- orthorhombic Co2NiB (Pnma), (110) face: DFT-r2SCAN work function Φ 4.92 eV
- CaSc4Rh5 (P4/mmm), (101) surface, ending in ScRh over ScRh and CaRh: DFT-r2SCAN work function Φ 3.26 eV
- rock-salt tin monoselenide, (100) face, top layer SnSe, then SnSe: r2SCAN+rVV10 work function Φ 3.91 eV [observed: SnSe (Pnma): work function 4.8 eV ((100) face, XPS secondary-electron cut-off)]
- hexagonal Y2OsGa3 (P63/mmc), (11-20) face: DFT-r2SCAN work function Φ 3.71 eV
- CsZn2P2 (I4/mmm), (001) surface: DFT-r2SCAN work function Φ 1.77 eV
- ThAs (Fm-3m), (111) surface, ending in half a plane of As over Th: r2SCAN+rVV10 work function Φ 4.56 eV
- Y2Cu2In (P4/mbm), (100) surface, ending in Y over Cu: DFT-r2SCAN work function Φ 3.10 eV
- ThIn3 (Pm-3m), (110) surface, ending in half a plane of In over ThIn: DFT-r2SCAN work function Φ 3.85 eV
- tetragonal Pd3Au (I4/mmm), (100) face, slab thickness = 3.9 Å: v2-sregTM work function Φ 5.24 eV
- orthorhombic NbW2Mo (Immm), (010) face, slab thickness = 4.5 Å: HISS work function Φ 4.57 eV
- trigonal Mg2Sc3Pd4 (P-3m1), (10-10) face, slab thickness = 7.9 Å: DFT-PBEsol work function Φ 3.62 eV
- C15 TaV2, (211) face: DFT-r2SCAN work function Φ 4.03 eV
- orthorhombic Zr5C4N (Immm), (010) face, slab thickness = 4.6 Å: SG4 work function Φ 2.71 eV
- tetragonal FeCoPd2 (I4/mmm), (100) face, slab thickness = 5.6 Å: DFT-r2SCAN work function Φ 4.60 eV
- hexagonal FeTa3S6 (P6322), (0001) face, top layer 3 S, then 3 Ta: DFT-r2SCAN work function Φ 5.98 eV
- tetragonal TaNi2B2 (I4/mmm), (112) face, spin-unpolarized: DFT-PBEsol work function Φ 4.93 eV
- tetragonal NiCu2Zn3 (P4/mmm), (101) face, slab thickness = 10.4 Å: DFT (LDA) work function Φ 4.62 eV
- rhombohedral Sc4AgIn2Ga (R-3m), (10-10) face, slab thickness = 5.6 Å: DFT-PBEsol work function Φ 3.71 eV
- PuTe2 (P4/nmm), (101) surface, 7.8 Å film: DFT (LDA) work function Φ 5.07 eV
- cubic RaTaO3 (Pm-3m), (100) face: DFT-r2SCAN work function Φ 1.80 eV
- Tb2O3 (P-3m1), (0001) surface, 17.3 Å film: DFT-PBEsol work function Φ 3.70 eV [observed: Tb2O3 (Ia-3): work function 2.1 eV (apparent, from Richardson plot, thermionic emission)]
- rhombohedral Co4GaGe3 (R3), (01-12) face, top layer Ga, then CoGe: DFT-r2SCAN work function Φ 4.82 eV
- HfCu2In, (110) slab, approximately 9 Å thick, with Co on the outermost Cu sites: DFT-HSE06 (remark: doubtful: the result may owe much to the strain of another method's geometry) work function Φ 4.30 eV
- MnCoSb (Fm-3m), (110) surface, ending in MnCoSb over MnCoSb: DFT-r2SCAN work function Φ 4.39 eV
- Ti3AuH3 (Pm-3n), (100) surface, ending in half a plane of TiH over Ti2AuH2: DFT-r2SCAN work function Φ 3.78 eV
- hexagonal Pt2Pd7 (P-62m), (10-10) face, slab thickness = 6.6 Å: DFT-PBEsol work function Φ 5.57 eV
- cubic YCu4In (F-43m), (100) face, top layer Y, then 2 Cu: DFT-r2SCAN work function Φ 2.94 eV
- RbMo3Se3 (P63/m), (31-40) surface: DFT-r2SCAN work function Φ 3.38 eV
- SrPdCuAl (R3m), (10-11) surface, ending in half a plane of Al over Cu: DFT-r2SCAN work function Φ 3.86 eV
- NiCuTe (F-43m), (110) surface, 10.2 Å film: DFT (LDA) work function Φ 4.92 eV
- tetragonal BaLa2O2 (I4/mmm), (107) face: DFT-r2SCAN work function Φ 2.41 eV
- TaPtSe3Te (Cm), sheet, 1 layer: rVV10 (remark: doubtful) work function Φ 4.52 eV